Simulation summary

- RbCrVCl₆ (rubidium chromium vanadium chloride), (112̄0)-cut slab, ~9 Å thick: r²SCAN maximum spin magnetic moment on a single atom 3.150 μ_B
- MgNiO₂ (magnesium nickel oxide) in I4₁/amd, No. 141: r²SCAN (remark: not the ground state) maximum spin magnetic moment on a single atom 1.689 μ_B
- CaFeOSe in Pnma, No. 62: GGA-PBEsol maximum spin magnetic moment on a single atom 2.867 μ_B; vs lab value: CaFeOSe (Cmc21): ordered moment = 3.52 μB (for Fe, 5 K, powder neutron diffraction)
- Cs₂F₅MoO in I4mm, No. 107, -3.6% (001) biaxial strain, out-of-plane dimension fixed: PBEsol0 maximum spin magnetic moment on a single atom 0.522 μ_B, strain energy per atom 6.632 meV atom⁻¹, mean in-plane normal stress in the tension-positive convention -1.574 GPa
- TiWAl₁₀ intermetallic in P312, No. 149: rVV10 (remark: doubtful) maximum spin magnetic moment on a single atom 0.117 μ_B
- Ba₂V₃O₉ (barium vanadium oxide) in P2₁, No. 4, +1% (001) biaxial strain, out-of-plane dimension fixed: HSE12 maximum spin magnetic moment on a single atom 0.789 μ_B, strain energy per atom 1.209 meV atom⁻¹, mean in-plane normal stress in the tension-positive convention 1.286 GPa
- NaTbO2 in I41/amd, -1% biaxial strain in the (001) plane: r²SCAN maximum spin magnetic moment on a single atom 5.885 μ_B, strain energy per atom 2.134 meV atom⁻¹, mean in-plane normal stress in the tension-positive convention -2.501 GPa
- BeHgMnSe₃ (beryllium mercury manganese selenide) in Imm2, No. 44, using the BeHgCdSe₃ cell parameters: r²SCAN maximum spin magnetic moment on a single atom 4.479 μ_B